1. Zn5Y [P6/mmm, No. 191]: r²SCAN shear modulus 57.1 GPa, Young's modulus 142 GPa, Poisson ratio 0.24, density 6.96 g/cm³, hydrostatic bulk modulus 91.7 GPa, universal anisotropy index 0.17
2. gamma-Ca2SiO4 [Pnma]: r²SCAN shear modulus 53 GPa, Young's modulus 135 GPa; vs observed: Ca2SiO4 (phase not stated): Young's modulus = 140 GPa
3. ScGeSe [P4/nmm]: r²SCAN shear modulus 49.4 GPa, Young's modulus 124 GPa, Poisson ratio 0.25, density 5.55 g/cm³, hydrostatic bulk modulus 82.6 GPa, universal anisotropy index 0.65
4. Ga2Nb2Y [I4/mmm, No. 139]: r²SCAN shear modulus 28.9 GPa, Young's modulus 80.1 GPa, Poisson ratio 0.38, density 7.01 g/cm³, hydrostatic bulk modulus 114 GPa, universal anisotropy index 34
5. beta-FeLiPO4: r2SCAN+U shear modulus 56.1 GPa, Young's modulus 145 GPa, Poisson ratio 0.29, density 3.70 g/cm³, hydrostatic bulk modulus 117 GPa, universal anisotropy index 0.18; vs observed: FeLiPO4 (olivine, Pnma): bulk modulus = 99 GPa (powder, 300 K, equation of state from X-ray diffraction); FeLiPO4 (triphylite, olivine type, orthorhombic, Pnma): density = 3.62 g/cm³
6. Zr4C2As [Cmcm, No. 63]: r²SCAN shear modulus 105 GPa, Young's modulus 260 GPa, Poisson ratio 0.25, density 6.76 g/cm³, hydrostatic bulk modulus 171 GPa, universal anisotropy index 0.31
7. Mo6HfS14I4Br2Cl6 [C2, No. 5]: r2SCAN+D4 shear modulus 9 GPa, Young's modulus 23 GPa
8. ThSiS [I4/mmm, No. 139]: r²SCAN shear modulus 67.5 GPa, Young's modulus 167 GPa, Poisson ratio 0.24, density 7.37 g/cm³, hydrostatic bulk modulus 108 GPa, universal anisotropy index 0.03; vs observed: ThSiS (tetragonal, P4/nmm): density = 7.37 g/cm³ (powder, experimental density)
9. Ca2Cu4Ga3Si [P-4m2]: r²SCAN shear modulus 32.7 GPa, Young's modulus 86.8 GPa, Poisson ratio 0.33, density 5.57 g/cm³, hydrostatic bulk modulus 82.1 GPa, universal anisotropy index 0.35
10. Ti2B2C [R-3m, No. 166]: r²SCAN shear modulus 236 GPa, Young's modulus 542 GPa
11. Mg2K2Si2O7 [P-31m, No. 162]: r²SCAN shear modulus 80.7 GPa, Young's modulus 199 GPa, Poisson ratio 0.23, density 3.33 g/cm³, hydrostatic bulk modulus 122 GPa, universal anisotropy index 0.46
12. La3SrSe4 [Cmmm, No. 65]: r2SCAN+rVV10 shear modulus 36.6 GPa, Young's modulus 93.2 GPa, Poisson ratio 0.27, density 5.97 g/cm³, hydrostatic bulk modulus 67.9 GPa, universal anisotropy index 2.2
13. Cd2BaO3 [Immm, No. 71]: r²SCAN shear modulus 41 GPa, Young's modulus 108 GPa
14. cubic SnBaO3 [Pm-3m, No. 221]: r²SCAN shear modulus 103 GPa, Young's modulus 253 GPa, Poisson ratio 0.23, density 7.16 g/cm³, hydrostatic bulk modulus 159 GPa, universal anisotropy index 0.00; vs observed: shear modulus = 99.9 GPa (polycrystal, 95% dense, ultrasonic pulse-echo), Young's modulus = 244 GPa (powder, ultrasonic pulse-echo), Poisson's ratio = 0.221 (polycrystal, 95% dense, ultrasonic pulse-echo), density = 7.238 g/cm³, bulk modulus = 145.8 GPa (polycrystal, 95% dense, ultrasonic pulse-echo)
15. YLaAsSe [R3m, No. 160]: r2SCAN+rVV10 shear modulus 46.5 GPa, Young's modulus 117 GPa, Poisson ratio 0.25, density 6.01 g/cm³, hydrostatic bulk modulus 78.3 GPa, universal anisotropy index 1.3
16. Cu3FeO6 [Ibca]: r2SCAN+U shear modulus 64 GPa, Young's modulus 170 GPa